crystal; space group; method; formation energy [eV atom⁻¹]; measured
CsCd5Cl11; C2/m; r²SCAN+rVV10; -1.49; -
PtSn; Pm-3m; PBEsol; -0.24; PtSn (P63/mmc): formation enthalpy = -117 kJ/mol, or -0.607 eV per atom (at 298 K, by direct calorimetry)